Computed values

Calculations on Cl4FeRb [Cmcm] with r2SCAN+U+rVV10 yield a μ_0M_s of 0.00 T and an energy advantage of parallel spin alignment over the best alternative arrangement of -157 meV per magnetic atom. Calculations on Nb3Re2 [P4/mmm] with DFT (r2SCAN) yield a D_calc of 13.04 g cm⁻³, a cohesive energy per atom of 7.18 eV per atom and a density of states at the Fermi level of 0.38 per eV per atom. With r2SCAN+rVV10, we obtain for PPdSr [P63/mmc] a width of the transparency window above the lowest plasmon of 0.00 eV, a spectral width of the hyperbolic region of 0.47 eV, a C* of 7, a L* of 76, a redness (a*) of 2 and a yellowness (b*) of 7. With PET-OMAD-S (machine-learned potential), we obtain for Al2As3Ga [P3m1] (remark: without LO-TO splitting) a highest-frequency Γ mode without LO–TO splitting of 363 cm^-1. As measured, Br3CdRb (Pnma) has a density of 4.68 g/cm³ (NH4CdCl3 type). Calculations on Br3CdRb [Pnma] with r2SCAN+rVV10 yield a D_calc of 4.73 g cm⁻³, an energy relative to competing phases of -24 meV/atom and a cohesive energy per atom of 2.78 eV per atom. Measurements on CHfNTi (alloy, Fm-3m) find a Poisson's ratio of 0.21 (sound velocity). With SevenNet-0 (machine-learned potential), we obtain for CHfNTi [P4/mmm] a single-crystal elastic constant C44 of 107.3 GPa, an isotropic Poisson ratio (VRH) of 0.273, a speed of sound (longitudinal, polycrystalline) of 7.009 km s⁻¹, a polycrystalline transverse sound velocity of 3.917 km s⁻¹ and a Debye temperature from elastic constants of 582.1 K. With DFT (r2SCAN), we obtain for half-Heusler BiLiMg [F-43m] an E_form of -0.5 eV per atom. Measurements on Na2S (antifluorite, Fm-3m) at ambient pressure find a C11 of 81.4 GPa, a C12 of 33.4 GPa and a C44 of 21.3 GPa. Calculations on antifluorite Na2S [Fm-3m] (under an applied pressure of 6 GPa) with DFT (PBEsol) yield an arithmetic mean of the Voigt and Reuss shear moduli of 20.39 GPa, an E_VRH of 54.29 GPa, a single-crystal elastic constant C11 of 79.47 GPa, a single-crystal elastic constant C12 of 40.76 GPa and a single-crystal elastic constant C44 of 21.11 GPa. With DFT (r2SCAN), we obtain for H4PtSr2 [I4/mmm] a D_calc of 6.05 g cm⁻³, an energy relative to competing phases of 3 meV/atom and a cohesive energy per atom of 3.36 eV per atom. Calculations on As2MnZn2 [Pmm2] with r2SCAN+rVV10 yield a net spin moment of 0.0 μ_B/atom. With DFT (r2SCAN), we obtain for CaCd2Pd [Pnma] a D_calc of 6.90 g cm⁻³, an energy relative to competing phases of -15 meV/atom, a cohesive energy per atom of 2.61 eV per atom and a density of states at the Fermi level of 0.48 per eV per atom. Calculations on ordered Sr0.5Ca0.5I0.5Br1.5 [Pc] with r2SCAN+rVV10 yield a wavenumber of the lowest optical phonon at the Γ point of 30 cm^-1, a frequency of the highest optical mode at the Γ point (LO–TO splitting included) of 243 cm^-1 and an average frequency ω_avg of the polar lattice vibrations of 54 cm^-1. Calculations on C5Si [P3m1] (biaxial ε∥ = -0.75%, (0001) plane) with DFT (PBE) yield a computed electronic band gap of 1.0 eV. With VASP (PBEsol with hybrid band edges), we obtain for WS2 containing 10^20.6 Ta atoms/cm³, grown at 1100 °C and anion richness 0.6 (0 = anion-poor, 1 = anion-rich) a log10 of the p-type carrier density in 1/cm³ of 20.60, an acceptor ionisation energy of 0.203 eV and a chemical-potential supersaturation of 0.0213 eV. With r2SCAN+rVV10, we obtain for HfRb2Se3 [R-3] a D_calc of 5.38 g cm⁻³, an energy relative to competing phases of 41 meV/atom and a cohesive energy per atom of 4.27 eV per atom. Calculations on ordered In0.5Ga0.5O [R-3m] with DFT (LDA) yield a computed electronic band gap of 0.0 eV.